1. Mg16ZrAl12 (space group No. 217): DFT-r2SCAN formation energy -0.06 eV/atom
2. Th3Fe4Ge4 (space group No. 139): DFT-r2SCAN density 9.42 g/cm³, energy above competing phases 114 meV/atom, cohesive energy 5.14 eV/atom, states at Fermi level 0.46 per eV per atom
3. half-Heusler ScNiSb: DFT-PBEsol (remark: doubtful: the gap is so narrow that the bands may be inverted) hole mass (harmonic mean over directions) 0.355 m_e
4. La3Ni2B2N3 (space group No. 139), -2.4% (001) biaxial strain: DFT-PBEsol density of states within about 0.2 eV of the Fermi level 0.445 states/eV per atom, energy relative to the unstrained cell 13.04 meV/atom, mean in-plane stress, positive in tension -6.219 GPa
5. KAg2BS3 (space group P-1): r2SCAN+rVV10 formation energy -0.57 eV/atom
6. elpasolite Cs2NaScF6: DFT-r2SCAN magnetic moment 0.00 μB/atom
7. LiOH (space group P4/nmm), sheet, 1 layer: HSE06+D4 calculated band gap 5.45 eV
8. zinc-blende ZnS (space group F-43m): RPBE+D3 calculated band gap 2.31 eV [observed: band gap 3.6 eV (sphalerite)]
9. Li2CdI4 (space group No. 121): HSEsol calculated band gap 4.01 eV
10. InAl2P3 (space group No. 119): DFT (LDA) shear modulus (Hill average) 41.75 GPa, Young's modulus (Hill average) 107.3 GPa, elastic constant C11 148.5 GPa, elastic constant C12 38.22 GPa, elastic constant C13 64.60 GPa
11. Li2MgIn (space group No. 225): DFT (LDA) density of states within about 0.2 eV of the Fermi level 0.294 states/eV per atom, mean Fermi velocity 10.00 10⁵ m/s, shear modulus (Hill average) 25.58 GPa, Young's modulus (Hill average) 62.27 GPa, elastic constant C11 49.80 GPa, elastic constant C12 30.19 GPa
12. KMnVO4 (space group No. 14): r2SCAN+U magnetic moment 0.00 μB/atom
13. TlInCl2 (space group No. 11): DFT-HSE06 calculated band gap 2.10 eV
14. La2IrI2 (space group No. 166): r2SCAN+D3 formation energy -1.33 eV/atom
15. 1T-SnSe2 (space group P-3m1), sheet, 4 layers: DFT (LDA) surface ionization energy 5.93 eV
16. SbSeI (space group No. 62), gap: HSE06, wavelength: 589, thickness: 500: HSE06 (with PBE's spin-orbit coupling added) calculated excess of the least direct gap over the band gap with spin-orbit coupling 0.27 eV
17. LiNiRh2 (space group No. 44): DFT-r2SCAN volume 12.5 Å³/atom
18. GaAs (dopant: Be, doping density: 10^17.5/cm³, growth: 750 °C at anion share 0.8): HSE (33% exact exchange) defect energies in mass action (remark: in holes, at the solubility limit) log10 of the doping limit per cm³ 19.37
19. RbTl3SnTe4 (space group P-43n): DFT-HSE06 calculated band gap 1.34 eV
20. GaB2P3 (space group I-4m2): DFT-PBEsol elastic constant C13 75.96 GPa, elastic constant C33 262.1 GPa, elastic constant C44 114.0 GPa, Poisson's ratio (Hill average) 0.197, Vickers hardness (empirical estimate) 15.25 GPa, longitudinal speed of sound in a polycrystal 8.591 km/s
21. Ta2WRu (space group No. 123): DFT-r2SCAN volume 16.3 Å³/atom
22. IrInSn3 (space group No. 152): DFT-PBE formation energy -0.17 eV/atom
23. Nb2Re (space group Fmmm): DFT-r2SCAN density of states within about 0.4 eV of the Fermi level 0.595 states/eV per atom
24. NaHf2AsS3 (space group No. 2): DFT-r2SCAN magnetic moment 0.00 μB/atom
25. zincblende FeN: DFT-PBE magnetic moment 0.00 μB/atom
26. Li2AgBi (space group No. 225): DFT-r2SCAN calculated band gap 0.00 eV
27. Sr2MgP2 (space group No. 36): r2SCAN, static, by perturbation theory largest static d for like polarisations 6.28 pm/V, powder-averaged static d 3.65 pm/V
28. C5H4O3N4 (space group No. 1): the Bethe-Salpeter equation (on r2SCAN's bands) binding energy of the lowest singlet exciton by the Bethe-Salpeter equation 1.379 eV, height of the first bright exciton above the lowest singlet 0.000 meV, total oscillator strength of the first bright exciton 1.94 per nm³, best-polarised oscillator strength of the first bright exciton 5.8 per nm³, splitting between the lowest singlet and triplet excitons 1318.3 meV
29. CeYSc2O6 (space group No. 31): r2SCAN+U energy above competing phases 13 meV/atom
30. USi (space group No. 62): DFT-r2SCAN volume 18.8 Å³/atom
31. beta-brass (CuZn) (space group Pm-3m), +2% biaxial strain in the (111) plane, other dimensions held: DFT-PBEsol calculated band gap 0.00 eV [observed: unstrained CuZn (Pm-3m): band gap 0 eV (metallic, no gap)]
32. AgTiF6 (space group Pmc21): r2SCAN+U volume 15.8 Å³/atom [observed: AgTiF6 (P-1): volume 14.10 Å³/atom (diffraction)]